Calculated properties

PBEsol+DMFT predicts that Pt2Ti [I4/mmm, no. 139] (using the HfPt2 cell parameters) has an electronic specific heat coefficient Cel/T of 5.724 mJ/(mol K²).
PBEsol+DMFT predicts that Ni2VSe6 [C2/m, no. 12] (using the VNi2Te6 cell parameters) has an electronic specific heat coefficient Cel/T of 81.585 mJ/(mol K²).
PBEsol+DMFT predicts that Nb4HfCN4 [R3m, no. 160] has an electronic specific heat coefficient Cel/T of 9.75 mJ/(mol K²).
PBEsol+DMFT gives MoAuAl [I4mm] an electronic specific heat coefficient Cel/T of 4.176 mJ/(mol K²).
PBEsol+DMFT predicts that GaZn11Mn [Cm, no. 8] has an electronic specific heat coefficient Cel/T of 38.55 mJ/(mol K²).
PBEsol+DMFT predicts that Mo2IrRh [P4/mmm] has an electronic specific heat coefficient Cel/T of 5.216 mJ/(mol K²).
PBEsol+DMFT gives FeHfGe [P4/nmm, no. 129] an electronic specific heat coefficient Cel/T of 4.782 mJ/(mol K²).
PBEsol+DMFT predicts that Ti2InN [R3m] has an electronic specific heat coefficient Cel/T of 6.516 mJ/(mol K²).
PBEsol+DMFT predicts that IrRuGeSi [Cmmm, no. 65] has an electronic specific heat coefficient Cel/T of 4.280 mJ/(mol K²).
Measurements on VCaO3 (Pnma) find a Sommerfeld coefficient of 9.25 mJ/(mol K²) (below 20 K, by heat-pulse calorimetry, on a polycrystal). PBEsol+DMFT predicts that orthorhombic perovskite VCaO3 has an electronic specific heat coefficient Cel/T of 9.035 mJ/(mol K²).
PBEsol+DMFT predicts that Al5Cu2Ag2Ni [Cm, no. 8] has an electronic specific heat coefficient Cel/T of 5.74 mJ/(mol K²).
PBEsol+DMFT predicts that CoTa8 [I4/mmm, no. 139] has an electronic specific heat coefficient Cel/T of 20.286 mJ/(mol K²).
PBEsol+DMFT gives Cu3Ti2 [P4/nmm, no. 129] (biaxial ε∥ = +2.4%, (001) plane) an electronic specific heat coefficient Cel/T of 13.520 mJ/(mol K²).
PBEsol+DMFT gives Ti6C3SO [C2, no. 5] an electronic specific heat coefficient Cel/T of 12.40 mJ/(mol K²).
PBEsol+DMFT predicts that NiIrW2 [Pmm2, no. 25] has an electronic specific heat coefficient Cel/T of 6.548 mJ/(mol K²).
PBEsol+DMFT predicts that the (110) surface plane of Al3CuNiCo [P4mm, no. 99] (4.1 Å thin film) has an electronic specific heat coefficient Cel/T of 11.058 mJ/(mol K²).
PBEsol+DMFT gives Cr2Ti2N3 [I4/mmm, no. 139] (+4.5% [110]/[001] shear strain) an electronic specific heat coefficient Cel/T of 26.978 mJ/(mol K²).
PBEsol+DMFT gives ZrCo2Sb2 [P-3m1] an electronic specific heat coefficient Cel/T of 12.355 mJ/(mol K²).
PBEsol+DMFT gives RuFe3Y2Ge4 [C222, no. 21] an electronic specific heat coefficient Cel/T of 36.02 mJ/(mol K²).
PBEsol+DMFT gives Ag3Co4Ir [P3m1, no. 156] an electronic specific heat coefficient Cel/T of 96.08 mJ/(mol K²).
PBEsol+DMFT gives SnPdNiHf [F-43m, no. 216] an electronic specific heat coefficient Cel/T of 4.696 mJ/(mol K²).
PBEsol+DMFT gives Mo2As2P [Amm2, no. 38] an electronic specific heat coefficient Cel/T of 3.560 mJ/(mol K²).
PBEsol+DMFT gives AlMn2W [P4/mmm, no. 123] an electronic specific heat coefficient Cel/T of 13.860 mJ/(mol K²).
PBEsol+DMFT predicts that CuIrBa2O6 [I4/m, no. 87] (biaxial ε∥ = +3%, (100) plane) has an electronic specific heat coefficient Cel/T of 59.71 mJ/(mol K²).
PBEsol+DMFT gives Rh2FeHf3 [P4/mmm, no. 123] an electronic specific heat coefficient Cel/T of 14.364 mJ/(mol K²).
PBEsol+DMFT predicts that AlNi2Sc [P4/mmm, no. 123] has an electronic specific heat coefficient Cel/T of 6.684 mJ/(mol K²).
PBEsol+DMFT gives RuFe2Sc3Si3 [Amm2, no. 38] an electronic specific heat coefficient Cel/T of 17.604 mJ/(mol K²).
PBEsol+DMFT predicts that In5Au3Ag3Pd [P3m1, no. 156] has an electronic specific heat coefficient Cel/T of 11.59 mJ/(mol K²).
PBEsol+DMFT predicts that Zn3Rh2Ca4 [C2/m, no. 12] has an electronic specific heat coefficient Cel/T of 11.250 mJ/(mol K²).
PBEsol+DMFT gives Co2Pt4WMo [Amm2, no. 38] (superlattice with 1/1 periodicity) an electronic specific heat coefficient Cel/T of 35.216 mJ/(mol K²).
PBEsol+DMFT gives MgHfNiZn [F-43m] an electronic specific heat coefficient Cel/T of 5.944 mJ/(mol K²).
PBEsol+DMFT gives FeReB2 [Amm2, no. 38] an electronic specific heat coefficient Cel/T of 27.560 mJ/(mol K²).